compound & space group & case & method & result & lab value \\
\hline
NaBa$_2$AcTe$_4$ & P2/m, #10 & - & r2SCAN+rVV10 & hole mass 3° off [101] 0.71 m₀; effective mass of holes in the b direction 1.3 m₀; hole mass 2° off [10$\bar{1}$] 1.9 m₀ & - \\
MoPt & Pmma & - & r2SCAN+D3 & heat of formation -0.36 eV per atom & - \\
Na$_3$Mn$_2$Cl$_8$ & C2/m, #12 & - & r2SCAN+U+rVV10 & V/N 23.1 Å³ per atom & - \\
zinc-blende InN & - & pressure: 10 GPa & PBEsol & V/N 14.5 Å³ per atom & InN (P63mc) at ambient pressure: volume 15.39 Å³/atom (diffraction) \\